{"formula": "Ga2GeS", "sg": "I-42d", "xc": "r2SCAN+rVV10", "V/N [Å^3/atom]": 22}
{"formula": "In2La5K2Te6", "sg": "R-3m, no. 166", "xc": "r2SCAN+rVV10", "V/N [Å^3/atom]": 36}
{"formula": "Zn4CuPt3", "sg": "Cmcm, no. 63", "xc": "PBEsol", "V/N [Å^3/atom]": 14}
{"formula": "Sn2Au7Ag3", "sg": "P2/m, no. 10", "xc": "r2SCAN", "V/N [Å^3/atom]": 20}
{"formula": "UGaI4", "sg": "C2/m, no. 12", "xc": "r2SCAN+rVV10", "V/N [Å^3/atom]": 42}
{"formula": "GaPdSr4", "sg": "C2/c, no. 15", "xc": "r2SCAN", "V/N [Å^3/atom]": 37}
{"formula": "wurtzite CdS", "sg": "P63mc", "case": "+2% uniaxial strain along [0001]", "xc": "LDA", "V/N [Å^3/atom]": 25, "experiment": "unstrained CdS (P63mc): volume = 25.12 Å³/atom (diffraction)"}
{"formula": "ZrSc3N3", "sg": "C2/m, no. 12", "xc": "r2SCAN", "V/N [Å^3/atom]": 13}
{"formula": "Li2AgCuBr4", "sg": "Pmn21", "xc": "r2SCAN+rVV10", "V/N [Å^3/atom]": 25}
{"formula": "ordered Hf0.5Zr0.5C", "sg": "P4/mmm, no. 123", "xc": "r2SCAN", "V/N [Å^3/atom]": 13}
{"formula": "Al16Fe7Nb6", "sg": "Fm-3m, no. 225", "xc": "r2SCAN", "V/N [Å^3/atom]": 14}
{"formula": "ZnLiNaS2", "sg": "P3m1, no. 156", "xc": "r2SCAN", "V/N [Å^3/atom]": 18}
{"formula": "MgLaCsI6", "sg": "P312, no. 149", "xc": "r2SCAN+rVV10", "V/N [Å^3/atom]": 49}
{"formula": "PtSrP2", "sg": "P2/m, no. 10", "xc": "PET-OMAD-S (machine-learned potential)", "V/N [Å^3/atom]": 21}
{"formula": "ZnGeP2 (zinc germanium diphosphide)", "sg": "C222, no. 21", "xc": "B3LYP", "V/N [Å^3/atom]": 21, "experiment": "ZnGeP2 (I-42d): volume = 20.05 Å³/atom (diffraction)"}
{"formula": "BCl3 (boron(III) chloride)", "sg": "P6_3/m, no. 176", "case": "external pressure of 2 GPa", "xc": "r2SCAN+D3(BJ)-ATM", "V/N [Å^3/atom]": 22, "experiment": "BCl3 (P63/m) at ambient pressure: volume = 26.21 Å³/atom (diffraction)"}
{"formula": "Sn2HfS5Se", "sg": "Cm, no. 8", "xc": "rev-vdW-DF2", "V/N [Å^3/atom]": 23}
{"formula": "TlLi3", "sg": "Fm-3m, no. 225", "xc": "SCAN", "V/N [Å^3/atom]": 18, "experiment": "volume = 18.55 Å³/atom (diffraction)"}
{"formula": "Cu2Co3O8", "sg": "P-1", "xc": "r2SCAN+U", "V/N [Å^3/atom]": 9}
{"formula": "GaNi2Y", "sg": "P6_3/mmc, no. 194", "xc": "r2SCAN+rVV10", "V/N [Å^3/atom]": 16}
{"formula": "SnGaAg", "sg": "Cm, no. 8", "xc": "r2SCAN", "V/N [Å^3/atom]": 21}
{"formula": "Ba2Rh2Zn", "sg": "R-3m", "xc": "SevenNet-0 (machine-learned potential)", "remark": "doubtful: it relaxed to a cell whose proportions differ from the given one's by over 8%", "V/N [Å^3/atom]": 36}
{"formula": "AuGeNbO5", "sg": "P3, no. 143", "xc": "r2SCAN", "V/N [Å^3/atom]": 12}
{"formula": "FeSi-type AlPt", "xc": "PET-MAD-S 1.6 (machine-learned potential)", "V/N [Å^3/atom]": 15}
{"formula": "InGa5B2P8", "sg": "R3m", "xc": "r2SCAN", "V/N [Å^3/atom]": 19}
{"formula": "IrCuBa2O6", "sg": "I4/m, no. 87", "xc": "r2SCAN", "V/N [Å^3/atom]": 13}
{"formula": "AlNbO4 (aluminum orthoniobate)", "sg": "Pnc2, no. 30", "case": "+1.6% [100] uniaxial strain", "xc": "r2SCAN", "V/N [Å^3/atom]": 10}
{"formula": "FeBSe3", "sg": "C2/m, no. 12", "xc": "r2SCAN+rVV10", "V/N [Å^3/atom]": 18}
{"formula": "W3Nb", "sg": "Fm-3m, no. 225", "xc": "PET-OMAD-S (machine-learned potential)", "V/N [Å^3/atom]": 16}
{"formula": "CdAg3", "sg": "Pm-3m, no. 221", "xc": "PBEsol+SOC", "V/N [Å^3/atom]": 17}
{"formula": "Co4AuNa3O8", "sg": "Imm2, no. 44", "xc": "PBEsol", "V/N [Å^3/atom]": 10}
{"formula": "AuScSi", "sg": "F-43m, no. 216", "xc": "r2SCANh", "V/N [Å^3/atom]": 19, "experiment": "AuScSi (P-6m2): volume = 17.42 Å³/atom (diffraction)"}